Calculated properties

According to RPA@r2SCAN, CHfTi₂ (Cmmm, no. 65) has an E_f of -0.45 eV atom⁻¹. At the DFT-PBEsol level, Al₆HfTa (P4/mmm, no. 123) shows a crystal density of 6.67 g/cm3, an energy relative to the most stable decomposition products of 6 meV/atom and an electronic density of states at the Fermi level N(EF) of 0.21 per eV per atom. According to r2SCAN+D4, Bi₂Sb₂Te₃ (R3̄m, no. 166) has a magnetic moment of 0.00 μB/atom. At the DFT-r2SCAN level, N₄Nb₂TiV (P3m1, no. 156) shows a calculated bandgap of 0.00 eV. At the r2SCAN+rVV10 level, ordered Sr₁.₅Ca₀.₅Bi (Ibam, no. 72) shows an absolute local spin moment on Ca including SOC of 0.24 Bohr magnetons. According to DFT-r2SCAN, Nb₅P₆Ta (Amm2, no. 38) (-3% biaxial strain parallel to (100)) has a mean density of states in a window of roughly ±0.4 eV centred on EF of 0.220 states/eV per atom, a strain energy of 28.45 meV/atom and an average of the two in-plane principal stresses (tension taken as positive) of -9.749 GPa. According to r2SCAN+D3(BJ), TiO₂ (titanium dioxide) (R3m, no. 160) has an average volume per atom of 11.3 Å³ per atom. As measured, TiO2 (P42/mnm) has a volume of 10.39 Å³/atom (300 K, diffraction). At the DFT-r2SCAN level, O₅Sc₂Ti (Cmcm, no. 63) shows an E_f of -3.66 eV atom⁻¹. At the DFT-r2SCAN level, Ca₂In₅Sn₅ (P1̄, no. 2) shows a N(EF) with SOC of 0.44 per eV per atom. According to r2SCAN+rVV10 shifted to the HSE06 gap, C13H17ClN2O3S (P-1) has a refractive index in the long-wavelength limit of 1.81, a high-frequency dielectric constant ε∞ of 3.26, an index of refraction n for 589 nm light of 1.88, a birefringence Δn at long wavelengths of 0.357, an optical anisotropy Δn (589 nm) of 0.453 and a νd of 13. According to SCAN+rVV10, Cs₃FO₄ (I4/mmm, no. 139) has a mean density of states in a window of roughly ±0.2 eV centred on EF of 1.592 states/eV per atom. At the r2SCAN+rVV10 level, a ZrRu(100) (Pm3̄m)/Tl₂PtCl₆(100) (Fm3̄m) junction (remark: this method failed a lab check: work of separation) shows a separation work of 0.90 J m-2. According to PET-OMAD-S (machine-learned potential), the Ga₂Sr₅(001) surface (C2/c, no. 15) (d_slab = 12.1 Å) has a surface formation energy of 0.49 J m-2. According to r2SCAN+U+rVV10, C8H16CoO12 (P-1) has a modulus of rigidity of 8.9 GPa, a Young's modulus of 23.8 GPa, a Poisson ratio (ν) of 0.33, a crystal density of 1.85 g/cm3, an incompressibility K of 20.7 GPa and a universal anisotropy factor AU of 3.0. According to DFT-r2SCAN, WC-type vanadium nitride (P6̄m2, no. 187) has a volume-specific absorption cross-section σ_abs/V of a small sphere in H₂O (400–700 nm) of 5.9 μm²/μm³ and a volume-specific absorption cross-section σ_abs/V of a small sphere in H₂O (700–1350 nm) of 2.1 μm²/μm³. According to DFT-r2SCAN, CoNiZr₂ (P1̄, no. 2) has an EFG Vzz (Co) of 3.92 ×10²¹ V/m², an electric field gradient asymmetry η at the cobalt nucleus of 0.07, a modulus of the cobalt nuclear quadrupole coupling e²Qq/h of 39.8 MHz, a highest Co NQR frequency of 8.52 MHz, an EFG Vzz (Ni) of 3.28 ×10²¹ V/m² and an electric field gradient asymmetry η at the nickel nucleus of 0.62.